DFT results

We ran PBEsol on zinc-blende AlAs (space group F-43m) (at 6 GPa) and found that its calculated lowest direct band-gap energy E_dir is 2.431 eV. As measured, AlAs (F-43m) at ambient pressure has a smallest direct gap of 2.9 eV (300 K).
We ran HSE06 on GeBi4Te7 (space group #164) and found that its calculated lowest direct band-gap energy E_dir is 0.708 eV. In experiments on GeBi4Te7 (P-3m1), the band gap is 0.22 eV (0 K, intrinsic conductivity against temperature).
When CuAu-ordered GaP0.5As0.5 is calculated with B3LYP, the calculated lowest direct band-gap energy E_dir is 2.300 eV. As measured, GaP0.5As0.5 (alloy, F-43m) has a smallest direct gap of 2.04 eV (polycrystal, 1e+17 carriers per cm³, 300 K, electroreflectance).
When a freestanding sheet of platinum selenide PtSe2 (bilayer, 180° twist, Se on top of Se) is calculated with LDA, the calculated lowest direct band-gap energy E_dir is 1.072 eV.
We ran HSE06@PBE on ordered Sn0.5Ge0.5Bi2Te4 (space group #12) and found that its calculated lowest direct band-gap energy E_dir is 0.882 eV.
We ran HSE06@PBE on antifluorite Na2S (space group #225) and found that its calculated lowest direct band-gap energy E_dir is 3.498 eV.
When LiZnPS4 (space group #82) (under 3 GPa pressure) is calculated with LDA, the calculated lowest direct band-gap energy E_dir is 2.811 eV.
When In4P3As (space group P-4m2) is calculated with GW (G0W0 from PBEsol), the calculated lowest direct band-gap energy E_dir is 0.798 eV.
We ran PBEsol on TiSiC2 (space group #160) (+0.75% (0001) biaxial strain) and found that its calculated lowest direct band-gap energy E_dir is 1.381 eV.
When a sheet of PbBr2 (space group P63mc) (2 layers) is calculated with rVV10, the calculated lowest direct band-gap energy E_dir is 2.542 eV. When bulk PbBr2 (Pnma) is measured, the optical gap is 3.97 eV (8 K, polarized reflectance).
We ran HSE06 on BP (space group P-6m2) and found that its calculated lowest direct band-gap energy E_dir is 1.250 eV. Experiment gives BP (F-43m) a smallest direct gap of 4.25 eV (film, photo- and electroreflectance).
We ran r²SCAN on B1 RbF and found that its calculated lowest direct band-gap energy E_dir is 6.473 eV. As measured, RbF (Fm-3m) has a band gap of 10.3 eV (NaCl structure).
When beta-SrCN2 (+0.8% (0001) biaxial strain) is calculated with LDA, the calculated lowest direct band-gap energy E_dir is 4.197 eV.
We ran HSE06 on a film, in (010) orientation, of yttrium scandium indium nitride YScInN3 (approximately 7 Å thick, indexed in the ordered unit cell, with Ga on the outermost Y sites) and found that its calculated lowest direct band-gap energy E_dir is 1.293 eV.
We ran LDA on half-Heusler TiNiSn and found that its calculated lowest direct band-gap energy E_dir is 1.178 eV.
We ran r²SCAN on zinc-blende InP (space group #216) (under 4 GPa pressure) and found that its calculated lowest direct band-gap energy E_dir is 1.317 eV. Measurements on InP (sphalerite, F-43m) at ambient pressure find a band gap of 1.35 eV (at Γ).
We ran PBE on ordered LiZn0.5Cd0.5P (space group #115) (-2% uniaxial strain parallel to [100]) and found that its calculated lowest direct band-gap energy E_dir is 0.927 eV.
When the tin germanide Sn5Ge7 (space group #5) (biaxially strained by +3% in the (010) plane, cell otherwise fixed) is calculated with HSE06, the calculated lowest direct band-gap energy E_dir is 0.320 eV.
When the (111) surface of cuprite (Cu2O) (9.8 Å thick layer) is calculated with PBE+U+D3(BJ), the calculated lowest direct band-gap energy E_dir is 0.896 eV. Measurements on bulk Cu2O (cuprite, Pn-3m) find a band gap of 2.17 eV.
When 2H-YCuO2 is calculated with PBEsol, the calculated lowest direct band-gap energy E_dir is 2.721 eV.
When ordered MoS0.75Se1.25 (space group #156) (-1.6% (0001) biaxial strain) is calculated with LDA, the calculated lowest direct band-gap energy E_dir is 1.314 eV.
We ran PBE+D3 on the cesium mercury oxide Cs2HgO2 (space group #139) and found that its calculated lowest direct band-gap energy E_dir is 2.225 eV.
We ran PBEsol on ordered Sn0.5Ge0.5S0.5Se0.5 (space group #160) (biaxially strained by +3% in the (0001) plane, cell otherwise fixed) and found that its calculated lowest direct band-gap energy E_dir is 0.234 eV.
When halite (NaCl) (under 2 GPa pressure) is calculated with GW (G0W0 from PBEsol), the calculated lowest direct band-gap energy E_dir is 8.271 eV. Experimentally, NaCl (Fm-3m) at ambient pressure has a band gap of 9.0 eV (approximate value).
When RbO3Br (space group #160) (-0.5% (0001) biaxial strain) is calculated with r²SCAN, the calculated lowest direct band-gap energy E_dir is 4.236 eV.
We ran GW (G0W0 from PBE) on NaCl-type CsI (+3% (111) biaxial strain) and found that its calculated lowest direct band-gap energy E_dir is 5.887 eV. In the lab, unstrained CsI (Pm-3m) shows a band gap of 6.2 eV.
We ran HSE06 on rhombohedral Al4C3 (space group R-3m) and found that its calculated lowest direct band-gap energy E_dir is 2.911 eV.
When ordered Mg0.5Hg0.5S (space group #115) (+1% (001) biaxial strain) is calculated with HSE06, the calculated lowest direct band-gap energy E_dir is 2.091 eV.
We ran r²SCAN on the hafnium nickel germanide HfNiGe (space group #216) (-2.4% (001) biaxial strain) and found that its calculated lowest direct band-gap energy E_dir is 1.419 eV.
When the (100) surface of monoclinic AlNbO4 (space group C2/m) (17.4 Å film) is calculated with PBEsol, the calculated lowest direct band-gap energy E_dir is 3.313 eV.
We ran HSE06 on In2GaN3 (space group P-3m1) and found that its calculated lowest direct band-gap energy E_dir is 1.796 eV.
When B4 ZnO (+2% (0001) biaxial strain) is calculated with PBEsol, the calculated lowest direct band-gap energy E_dir is 0.742 eV. In the lab, unstrained ZnO (P63mc) shows a band gap of 3.2 eV (bulk).